First-principles data

1. Sc(H₂PO₂)₃ (No. 148): r2SCAN meta-GGA net magnetic moment μ 0.00 μB per atom
2. fcc Ir: PW91 density of electronic states g(E) within roughly 0.4 eV on either side of the Fermi level 0.996 states/eV per atom
3. CaMgSiO₄ olivine, site: Mg: r2SCAN+U ΔSCF, scaled to measurement est. lowest Eu(II) 4f-to-5d transition energy in absorption 2.05 eV
4. TlYSe₂ (No. 160): r2SCAN meta-GGA average volume per atom 29.3 Å^3/atom
5. Ca₆NiAl₂ (No. 71): r2SCAN meta-GGA density ρ 2.16 g/cc, formation energy with respect to competing phases 124 meV per atom, atomization energy per atom 2.81 eV per atom
6. WIrBeB (Amm2): the learned potential PET-MAD, at its own relaxed structure and not DFT's mean atomic volume of the MLFF-optimized structure 10.57 Å^3/atom, ML-potential energy of formation for structures optimised with the same potential -0.261 eV per atom, ML-potential decomposition energy (negative if stable, all structures relaxed with the same potential) 226 meV per atom
7. Na₄Ca(CN₂)₃ (No. 229): r2SCAN meta-GGA average volume per atom 13.3 Å^3/atom
8. Sr₅Fe₂MoO₁₂ (No. 146): r2SCAN+U computed lowest direct bandgap 1.48 eV
9. TaWMo₂ (No. 216): DFT (PBEsol) room-temperature resistivity 5.3 micro-ohm cm
10. L12 AuAg₃ (No. 221): PET-OMAD-S (machine-learned potential) (remark: without LO-TO splitting) highest Γ-point phonon frequency 169 cm-1
11. Sr₂Y₅As₄ (No. 164): DFT (PBEsol) density ρ 4.61 g/cc, Fermi-level density of states 0.69 per eV per atom
12. CoCuAl₃ (No. 156): PET-OMat-S (machine-learned potential) minimum optical phonon frequency ω_min at the Γ point (imaginary modes negative) 168.1 cm-1
13. HfZrTi₂N₄ (No. 119): DFT (PBEsol) minimum optical phonon frequency ω_min at the Γ point (imaginary modes negative) 148.6 cm-1, ab-plane electron-phonon resistivity at 300 K 20.25 micro-ohm cm, c-axis ρe-ph at 300 K 21.82 micro-ohm cm, electron-phonon mass enhancement parameter λ 0.833, average distance an electron travels between collisions at 300 K 3.457 nm
14. Cs₂KMoF₆ (No. 225): HSE06 hybrid DFT computed lowest direct bandgap 4.45 eV
15. BaFe₂Se₄ (No. 87): r2SCAN+rVV10 largest site-resolved magnetic moment 3.23 Bohr magnetons, volume magnetization μ0M 0.00 T, energy gain of the FM state over the most stable alternative spin configuration -485 meV per magnetic atom [expt.: ordered moment 2.09 μB (for Fe, 2 K, neutron powder diffraction)]
16. CsCl-type RuSi (Pm-3m): r2SCAN meta-GGA density of electronic states g(E) within roughly 0.2 eV on either side of the Fermi level 0.101 states/eV per atom